{"compound": "Al4Ta2C5", "space_group": "C2/m", "method": "r²SCAN", "lattice constant a [Å]": 5.650, "lattice constant b [Å]": 3.262, "lattice constant c [Å]": 13.51}
{"compound": "Co4RuNi", "space_group": "P-6m2", "method": "GGA-PBEsol", "lattice constant a [Å]": 2.524, "lattice constant c [Å]": 11.92, "density [g/cm³]": 9.981, "mean distance to the nearest neighbour [Å]": 2.436}
{"compound": "CV2", "space_group": "P-3m1", "system": "+2% biaxial strain in the (11-20) plane", "method": "r²SCAN", "lattice constant a [Å]": 2.913, "lattice constant c [Å]": 4.591, "density [g/cm³]": 5.691, "mean distance to the nearest neighbour [Å]": 2.020, "shortest distance from C to its first shell of neighbours [Å]": 2.020, "longest distance from C to its first shell of neighbours [Å]": 2.050, "measured": "unstrained CV2 (Mo2C type, P-3m1): a = 2.9, c = 4.587 Å, density 5.75 g/cm³ (x-ray)"}
{"compound": "CsAg3Se2", "space_group": "P-3m1", "method": "r²SCAN", "lattice constant a [Å]": 5.928, "lattice constant c [Å]": 6.683, "density [g/cm³]": 5.017, "mean distance to the nearest neighbour [Å]": 2.712}
{"compound": "FeRu3", "space_group": "I4/mmm", "method": "GGA-PBEsol", "lattice constant a [Å]": 3.695, "lattice constant c [Å]": 7.463, "density [g/cm³]": 11.70, "mean distance to the nearest neighbour [Å]": 2.613}
{"compound": "Zn2Cd2SSeTe2", "space_group": "Amm2", "system": "-2.4% biaxial strain in the (001) plane", "method": "GGA-PBEsol", "lattice constant a [Å]": 4.099, "lattice constant b [Å]": 8.346, "lattice constant c [Å]": 12.43, "density [g/cm³]": 5.638, "mean distance to the nearest neighbour [Å]": 2.493, "shortest distance from S to its first shell of neighbours [Å]": 2.395}
{"compound": "Co3Cu2Al8", "space_group": "Cmmm", "system": "Fe dopant on a Co site (Fe_Co) (8-fold site), 1 in 6", "method": "r²SCAN", "lattice constant a [Å]": 8.029, "lattice constant b [Å]": 11.36, "lattice constant c [Å]": 4.034, "mean distance from the doped site to its 8 nearest neighbours [Å]": 2.426, "change in volume per atom [%]": 0.307}
{"compound": "HfSn4S4Se6", "space_group": "P3m1", "method": "r2SCAN+D3(BJ)", "lattice constant a [Å]": 3.747, "lattice constant c [Å]": 30.55, "density [g/cm³]": 5.612, "mean distance to the nearest neighbour [Å]": 2.639, "shortest distance from Se to its first shell of neighbours [Å]": 2.676, "longest distance from Se to its first shell of neighbours [Å]": 2.690}
{"compound": "Ga2Al3P3Sb2", "space_group": "Cm", "system": "Sn dopant on a Sb site (Sn_Sb) (site 2 of 2), 1 in 6", "method": "r²SCAN", "lattice constant a [Å]": 13.54, "lattice constant b [Å]": 3.990, "lattice constant c [Å]": 9.991, "mean distance from the doped site to its 4 nearest neighbours [Å]": 2.619, "change in volume per atom [%]": -0.172}
{"compound": "SnGeSe4", "space_group": "C2/c", "method": "HSE06+D3", "lattice constant a [Å]": 12.61, "lattice constant b [Å]": 7.410, "lattice constant c [Å]": 6.392, "density [g/cm³]": 5.638, "mean distance to the nearest neighbour [Å]": 2.576, "β of the conventional cell [°]": 90.14}
{"compound": "In3Ga3AsP5", "space_group": "Pm", "method": "HSE", "lattice constant a [Å]": 6.952, "lattice constant b [Å]": 12.20, "lattice constant c [Å]": 6.952, "density [g/cm³]": 4.411, "mean distance to the nearest neighbour [Å]": 2.426, "β of the conventional cell [°]": 90.77}
{"compound": "Tl2Hg3S4", "space_group": "C2/c", "method": "B3LYP", "remark": "it relaxed far from the starting structure", "lattice constant a [Å]": 13.237, "lattice constant b [Å]": 6.874, "lattice constant c [Å]": 14.332, "cell angle β [degrees]": 107.61}
{"compound": "cubic boron nitride", "system": "-0.5% biaxial strain in the (111) plane", "method": "r²SCAN", "lattice constant a [Å]": 3.602, "density [g/cm³]": 3.527, "mean distance to the nearest neighbour [Å]": 1.558, "shortest distance from N to its first shell of neighbours [Å]": 1.558, "longest distance from N to its first shell of neighbours [Å]": 1.566, "strain normal to the (111) plane [%]": 0.078, "measured": "unstrained BN (cubic (fcc), F-43m): a = 3.615 Å; unstrained BN (zincblende, F-43m): density 3.489 g/cm³ (theoretical (X-ray) density)"}
{"compound": "Ce3Ni2B2N3", "space_group": "I4/mmm", "system": "+1% biaxial strain in the (001) plane", "method": "r²SCAN", "lattice constant a [Å]": 3.599, "lattice constant c [Å]": 20.06, "density [g/cm³]": 7.686, "mean distance to the nearest neighbour [Å]": 2.017, "shortest distance from N to its first shell of neighbours [Å]": 1.464, "longest distance from N to its first shell of neighbours [Å]": 2.556, "measured": "unstrained Ce3Ni2B2N3 (I4/mmm): a = 3.582, c = 20.283 Å (diffraction)"}
{"compound": "Na2Ti6O13", "space_group": "C2/m", "method": "LDA", "lattice constant a [Å]": 14.839, "lattice constant b [Å]": 3.691, "lattice constant c [Å]": 9.084, "cell angle β [degrees]": 98.41}
{"compound": "Na3H2At", "space_group": "I4/mmm", "method": "r²SCAN", "lattice constant a [Å]": 4.582, "lattice constant c [Å]": 12.07, "density [g/cm³]": 3.683, "mean distance to the nearest neighbour [Å]": 2.496, "shortest distance from At to its first shell of neighbours [Å]": 3.240, "longest distance from At to its first shell of neighbours [Å]": 3.240}
{"compound": "Cu2HgSnS2Se2", "space_group": "P1", "method": "r²SCAN", "lattice constant a [Å]": 6.929, "lattice constant b [Å]": 6.970, "lattice constant c [Å]": 8.038, "density [g/cm³]": 6.044, "mean distance to the nearest neighbour [Å]": 2.381, "shortest distance from Sn to its first shell of neighbours [Å]": 2.459}
{"compound": "Tl2Au2Se3S", "space_group": "Amm2", "system": "-1.2% uniaxial strain along [010]", "method": "r²SCAN", "lattice constant a [Å]": 3.627, "lattice constant b [Å]": 10.77, "lattice constant c [Å]": 11.05, "density [g/cm³]": 8.245, "mean distance to the nearest neighbour [Å]": 2.679, "shortest distance from S to its first shell of neighbours [Å]": 2.395}
{"compound": "MnRuIr4", "space_group": "P2/m", "method": "GGA-PBEsol", "lattice constant a [Å]": 4.627, "lattice constant b [Å]": 2.684, "lattice constant c [Å]": 6.536, "density [g/cm³]": 18.92, "mean distance to the nearest neighbour [Å]": 2.616, "β of the conventional cell [°]": 90.25}
{"compound": "FeNi7", "space_group": "Fm-3m", "method": "r²SCAN", "lattice constant a [Å]": 6.992, "density [g/cm³]": 9.067, "mean distance to the nearest neighbour [Å]": 2.472}
{"compound": "AlGa3O4", "space_group": "C2", "method": "r²SCAN", "lattice constant a [Å]": 5.098, "lattice constant b [Å]": 8.246, "lattice constant c [Å]": 5.101, "density [g/cm³]": 4.714, "mean distance to the nearest neighbour [Å]": 1.909, "β of the conventional cell [°]": 99.59}
{"compound": "lacunar spinel GaMo4S8", "space_group": "F-43m", "method": "r2SCAN0", "lattice constant a [Å]": 9.737, "measured": "a = 9.73 Å (single crystal, X-ray diffraction)"}
{"compound": "MnAl12", "space_group": "Im-3", "method": "r²SCAN", "lattice constant a [Å]": 7.406, "density [g/cm³]": 3.096, "mean distance to the nearest neighbour [Å]": 2.641, "measured": "a = 7.5 Å (1/0 cubic approximant)"}
{"compound": "Nb2CuCS2", "space_group": "P3m1", "method": "r²SCAN", "lattice constant a [Å]": 3.361, "lattice constant c [Å]": 9.004, "density [g/cm³]": 6.134, "mean distance to the nearest neighbour [Å]": 2.229}